Within DFT (r2SCAN), La5Ru2 in C2/c is found to have an electrons per atom (filled shells, La 5d) of 2.2, a band centre from the Fermi level (filled shells, La 5d) of -1.59 eV, an electrons per atom (filled shells, La 4f) of 0.2, a band centre from the Fermi level (filled shells, La 4f) of -1.59 eV, an electrons per atom (filled shells, Ru 4d) of 7.4 and a band centre from the Fermi level (filled shells, Ru 4d) of -2.06 eV.
Fr₂LiAl₃F₁₂ in R-3m was studied in DFT (r2SCAN), where its energy above hull equals 0.0 meV/atom, its density equals 5.06 g/cm³ and its formation energy with spin-orbit coupling equals -3.659 eV/atom.
Sr2Ir3CuGa4 in P-4m2 was studied in DFT (r2SCAN), where its colour CIELAB (L*) equals 80, its colour CIELAB (a*) equals 1, its colour CIELAB (b*) equals 1 and its colour CIELAB (C*) equals 2.
Mg₃MnTe₄ in Pmn2₁ was studied in r2SCAN+rVV10, where its sizes of spin moments (with spin-orbit coupling, Mn) equals 4.41 μB.
Sc₄C₂SBr in P-6m2 was studied in DFT (r2SCAN), where its energy of formation equals -1.38 eV per atom.
In₂GaI₈ in C2/m was studied in hybrid DFT (HSE06), where its sizes of the largest moments within atomic spheres (Ga) equals 0.30 μB.
Zr₃Ti₃CN₂ in P31m was studied in PET-OMat-S (machine-learned potential), where its energy of formation equals -1.03 eV per atom.
Within DFT (r2SCAN), V5Ga3 in I-4m2 is found to have a bulk modulus of 171 GPa.
Within DFT (r2SCAN), Ca₅Pt₂Au₂ in Cmce is found to have a mean Bader basin volume (Ca) of 14.4 Å³, a mean Bader basin volume (Pt) of 35.8 Å³ and a mean Bader basin volume (Au) of 41.0 Å³.
Within hybrid DFT (HSE06), KLiCrO₄ in I-4 (-1% equibiaxial strain in (001)) is found to have a volume of 17.5 Å³ per atom. In experiments on unstrained KLiCrO4 (Pna21), the volume is 15.01 Å³/atom (diffraction).
ScHfRuFe in F-43m was studied in MACE-MPA-0 (machine-learned potential), where its lowest optical phonon at the zone centre (negative if imaginary) equals 148.8 cm⁻¹.
Sr2PtAu3Ge4 in P-4m2 was studied in DFT (r2SCAN), where its volume equals 21.1 Å³ per atom.
Within DFT (r2SCAN), Ca₃AlP₃ in Cmce (calculated at 300 K) is found to have a frequency below which heat is carried in 100 nm grains (50%) of 66 cm-1 and a frequency below which heat is carried in 100 nm grains (90%) of 174 cm-1.
Within DFT (r2SCAN), YPtIn6 in P4/mmm is found to have a states at the Fermi level of 0.22 per eV per atom.
Ti₅MnGa₂ in I4/mmm was studied in DFT (r2SCAN), where its states at the Fermi level per eV per atom of its element (Ti 3d) equals 0.59, its states at the Fermi level per eV per atom of its element (Mn 3d) equals 0.54, its states at the Fermi level per eV per atom of its element (Ga 4s) equals 0.007 and its states at the Fermi level per eV per atom of its element (Ga 4p) equals 0.12.
Within DFT (r2SCAN), a (013)-oriented Ir₂Si surface in Pnma is found to have a work function of 5.21 eV.
Holes in Cd2Sn2SbP3 in C2 was studied in r2SCAN+SOC (remark: The undoped crystal's own electrons and holes change the coefficient by 10 μV/K or more up to 10¹⁸ per cm³ at 600 K and up to 10¹⁹ at 900 K, and the second set's often at heavier doping and lower temperature too. Those values, of which some even have their sign reversed, hang on the gap, and on giving electrons and holes the same relaxation time. r2SCAN usually makes a gap too narrow. HSE06 gives these bands a gap of 0.79 eV), where its Seebeck coefficient at 300 K (doping 1e+18 per cm³) equals 417 μV/K, its Seebeck coefficient at 300 K (doping 1e+19 per cm³) equals 243 μV/K, its Seebeck coefficient at 300 K (doping 1e+20 per cm³) equals 116 μV/K and its Seebeck coefficient at 300 K (doping 1e+21 per cm³) equals 48 μV/K.
The Al_Zn defect in 8H-zinc(II) sulfide (Wyck. 2b, frac. coords. 1/3 2/3 0.38) was studied in r2SCAN with HSE06 band edges, where its transition level above valence band (+1/0) equals 3.35 eV and its transition level below conduction band (+1/0) equals 0.04 eV. In experiments on ZnS (phase not stated), the defect level below the conduction band is 0.1 eV (for Al, donor, Al on Zn site) and the defect level below the conduction band is 0.1 eV (for Al, donor, approximate).
CuGa₃P₂Se₂ in P-4m2 was studied in DFT-LDA (remark: without LO-TO splitting), where its top optical phonon equals 380 cm⁻¹.
Cs2MoOI5 in I4mm was studied in hybrid DFT (HSE06) (remark: not the ground state), where its volume equals 44.3 Å³ per atom.
Sc3RuAl2 in P4/mmm was studied in SevenNet-0 (machine-learned potential), where its volume equals 18.6 Å³ per atom.
Within r2SCAN+rVV10, MnRuSe2 in P-4m2 (at 600 K) is found to have a median free path (heat carriers) of 26 nm, a median speed (heat carriers) of 2.1 km/s and a median lifetime (heat carriers) of 11 ps.
Within DFT (r2SCAN), Ti₅NbIr₂ in P-4m2 is found to have an electrons per atom (filled shells, Ti 3d) of 2.9, a band centre from the Fermi level (filled shells, Ti 3d) of -1.45 eV, an electrons per atom (filled shells, Nb 4d) of 4.4, a band centre from the Fermi level (filled shells, Nb 4d) of -1.99 eV, an electrons per atom (filled shells, Ir 5d) of 7.9 and a band centre from the Fermi level (filled shells, Ir 5d) of -3.18 eV.
Within r2SCAN+U+rVV10, Cs₂MoCl₆ (caesium hexachloromolybdate(IV)) in Fm-3m is found to have a mean phonon frequency (Cs) of 58 cm-1, a mean phonon frequency (Mo) of 188 cm-1 and a mean phonon frequency (Cl) of 165 cm-1.